{"formula": "monoclinic Sn₂Ge₂STe₂Se", "sg": "Pm", "xc": "rev-vdW-DF2", "volume [Å³ per atom]": 29}
{"formula": "orthorhombic Au₂Cu₃NiIn₂", "sg": "Amm2", "xc": "r2SCAN", "volume [Å³ per atom]": 15}
{"formula": "V3GaO8", "sg": "Cm", "case": "-1.2% uniaxial strain along [010]", "xc": "PBEsol", "volume [Å³ per atom]": 11}
{"formula": "BaLa4Si3O13", "sg": "P63", "xc": "r2SCAN", "volume [Å³ per atom]": 14}
{"formula": "tetragonal Cu₂CaSiS₄", "sg": "I4̄2m", "xc": "r2SCAN", "volume [Å³ per atom]": 20}
{"formula": "cubic Ti₆Ni₁₆Si₇", "sg": "Fm3̄m", "xc": "r2SCAN", "volume [Å³ per atom]": 12}
{"formula": "monoclinic SrLaNiTaO₆", "sg": "Pc", "xc": "r²SCAN+U", "volume [Å³ per atom]": 13}
{"formula": "monoclinic Mg₂Hg₄Se₅S", "sg": "Cm", "case": "+0.75% isotropic strain within the (100) plane", "xc": "r2SCAN", "volume [Å³ per atom]": 28}
{"formula": "monoclinic Sc₄Ta₂Ge₃C₃", "sg": "C2/c", "xc": "r2SCAN", "volume [Å³ per atom]": 16}
{"formula": "monoclinic Cs₂ZnTiO₄", "sg": "P2₁", "xc": "r2SCAN", "volume [Å³ per atom]": 19}
{"formula": "InPu2F8", "sg": "Cm", "xc": "r2SCAN", "volume [Å³ per atom]": 16}
{"formula": "orthorhombic Mg₃CdTe₂S₂", "sg": "Cmm2", "xc": "LDA", "volume [Å³ per atom]": 27}
{"formula": "orthorhombic Si₃C", "sg": "Pmn2₁", "case": "-0.5% isotropic strain within the (100) plane", "xc": "AM05", "volume [Å³ per atom]": 15}
{"formula": "hexagonal ReOs₇", "sg": "P6̄m2", "xc": "r2SCAN", "volume [Å³ per atom]": 14}
{"formula": "rhombohedral Rb₂BaSrI₆", "sg": "R3", "xc": "PBEsol", "volume [Å³ per atom]": 51}
{"formula": "tetragonal RhPd", "sg": "I4₁/amd", "case": "under uniaxial strain of +2% in the [001] direction", "xc": "PBEsol", "volume [Å³ per atom]": 14}
{"formula": "triclinic VRu₂B", "sg": "P1̄", "xc": "r2SCAN", "volume [Å³ per atom]": 11}
{"formula": "monoclinic CsCaFe₂Cl₈", "sg": "C2/m", "xc": "r²SCAN+U+rVV10", "volume [Å³ per atom]": 30}
{"formula": "monoclinic ordered PtTe₁.₅S₀.₅", "sg": "C2/m", "xc": "r²SCAN+rVV10", "volume [Å³ per atom]": 26}
{"formula": "triclinic C₄H₆LiN₃O₆", "sg": "P1̄", "xc": "r²SCAN+rVV10", "volume [Å³ per atom]": 9, "experiment": "volume = 9.40 Å³/atom (293 K, diffraction)"}
{"formula": "orthorhombic Ba₂InSi", "sg": "Amm2", "xc": "r2SCAN", "volume [Å³ per atom]": 37}
{"formula": "orthorhombic Cd₂Nb₂O₇", "sg": "Ima2", "xc": "r2SCAN", "volume [Å³ per atom]": 13, "experiment": "Cd2Nb2O7 (Fd-3m): volume = 12.67 Å³/atom (diffraction)"}
{"formula": "monoclinic C₁₄H₁₂B₂O₄", "sg": "P2₁/c", "xc": "r²SCAN+rVV10", "volume [Å³ per atom]": 10}
{"formula": "rhombohedral Mg₂Zn₃Al", "sg": "R3̄m", "xc": "r2SCAN", "volume [Å³ per atom]": 17}